Formula & Space group & Case & measured & Method & Remark & Result \\
\hline
GeSi5 & Imm2 & - & - & GW (G0W0 from PBE) & - & calculated energy band gap 1.03 eV \\
Ba(OH)Cl·H$_2$O & No. 11 & - & - & HSE06 & - & calculated E$_g$^dir 5.79 eV \\
NaSr$_2$SbO & No. 51 & - & - & r2SCAN & - & effective mass of electrons 0.33 m₀ \\
α-MoB2 & P6/mmm & at 15 GPa & MoB2 (P6/mmm): bulk modulus = 317 GPa (powder, synchrotron XRD in a diamond anvil cell to 32.1 GPa) & PET-OMAD-S (machine-learned potential) & - & incompressibility 336 GPa \\
Tl$_2$Bi$_2$SnSe$_6$ & No. 162 & - & - & r2SCAN & - & calculated energy band gap 0.00 eV \\
Fe$_3$Sb$_2$O$_{10}$ & No. 5 & - & - & r2SCAN+U & - & calculated E$_g$^dir 0.63 eV \\
rock-salt tin(II) sulfide & - & - & SnS (Pnma): bulk modulus = 36.6 GPa (synchrotron powder XRD under pressure) & r2SCAN+rVV10 & - & incompressibility 61 GPa \\
CaSi2Ge2 & P-3m1 & - & - & MACE-MPA-0 (machine-learned potential) & without LO-TO splitting & ω$_{max}$(Γ) 258 cm-1 \\